Computed values

[EV93] K2SnCd2Te4 [C2/m]: one-third of the trace of the high-frequency dielectric tensor = 7.353, long-wavelength index of refraction (isotropic average) = 2.712
[HSE06] CaLaCu4 [Imm2]: atomic volume = 20.0 Å^3/atom
[r2SCAN+rVV10] FrEuCl3 [I4/mcm]: hole effective mass mh* in the (001) plane = 15 m_e, effective hole mass along the crystallographic c axis = 18 m_e
[r2SCAN+rVV10] RbYS2 [R-3m]: bulk modulus B = 49 GPa
[r2SCAN+rVV10 with HSE06 band edges] film of copper germanium telluride (010) on Ba3In2O6(001) (remark: this method failed a lab check: a barrier's change between two metals on one substrate): ΦBn = 0.667 eV, ΦBp = 1.45 eV
[r2SCAN with HSE06 band edges] GeIrSe [P21], O atom occupying a Se lattice site (O(Se)), under growth conditions most conducive to the defect, on the 2a site at (0.34, 0.26, 0.94): E_form (EF at midgap) = 1.94 eV
[a hybrid's calculation of manganese's light (HSE06 ΔSCF on r2SCAN+U's structure, scaled to measurement)] Cd2SiS4 [I-42m]: Mn²⁺ photoluminescence (PL) energy = 1.901 eV
[r2SCAN] Sr7H12Cl2 [P-6]: atomic volume = 16.1 Å^3/atom